HSE06 predicts that Sr2MnN3 (P-1) has an electronic permittivity of 5.96, a refractive index of 2.44, a birefringence of 0.396, a reflectance below the gap of 0.175 and an electronic polarisability of 13.8 Å³ per formula unit. r2SCAN predicts that a C atom occupying an O lattice site (C_O) in hexagonal lanthanum sesquioxide (remark: the host may rearrange around C_O(+4)) has a metastable transition level above valence band (+5/+4) of 0.47 eV and a metastable transition level above valence band (+4/+3) of 2.69 eV. r2SCAN predicts that GeSi8C (R3m) (at 16 GPa) has a lowest optical phonon at the zone centre (negative if imaginary) of 63.29 cm⁻¹. r2SCAN predicts that LaLuCu2O2Se2 (P4mm) has a static dielectric constant of 21.0. r2SCAN gives Y2Sc2GaN5 (Immm) a hole mass (harmonic mean over directions) of 0.413 m_e. r2SCAN gives Ti2CBi (R-3m) a volume of 16.1 Å³/atom. r2SCAN gives NiCuAl4 (P3m1) ((10-10) in-plane biaxial strain of -2%) a calculated band gap of 0.00 eV. HSE06 predicts that the Rb2Se5(010) surface (C2/m) (8.5 Å thick film) has a surface energy of 0.18 J/m2. r2SCAN+SOC predicts that Ca2MnSb2 (Cmc2_1) has a magnetic anisotropy constant of 0.12 MJ/m³ and a magnetic anisotropy energy of 0.11 meV per magnetic atom. r2SCAN+U gives Li2NiSnO4 (P2/m) a shear modulus of 66 GPa and a Young's modulus of 167 GPa. r2SCAN+rVV10 gives the CoSi2(110)/1L WSSe (S side down) contact a unrelaxed work of separation of 0.573 J/m², a spacing of 2.834 Å, a work function of the contact of 5.043 eV and a change of vacuum level on adding the sheet of -1.076 eV. r2SCAN with HSE06 band edges gives antisite Ca on the Sr sublattice (Ca_Sr) in SrCaF4 (R-3m) (under the most favorable growth conditions for the defect) a formation energy with Fermi level in mid gap of -0.02 eV. r2SCAN+rVV10 predicts that C3H7NO2 (Pna21) has a volume of 7.7 Å³/atom. In the lab, it shows a volume of 8.13 Å³/atom (293 K, diffraction). r2SCAN+D3(BJ) gives copper indium ditelluride (CuInTe2) (R3m) a volume of 29.7 Å³/atom. As measured, CuInTe2 (I-42d) has a volume of 29.33 Å³/atom (diffraction). r2SCAN gives Cu3Ag (Cmcm) an interband ε2 (0.5 eV) of 31, an interband ε2 (0.75 eV) of 7.2, an interband ε2 (1 eV) of 2.6, an interband ε2 (1.25 eV) of 1.2, an interband ε2 (1.5 eV) of 0.70 and an interband ε2 (2 eV) of 5.8. r2SCAN+U+rVV10 gives the Fr4MnCl6(112) surface (I4/mmm) (spin-unpolarized) a surface energy of 0.26 J/m2.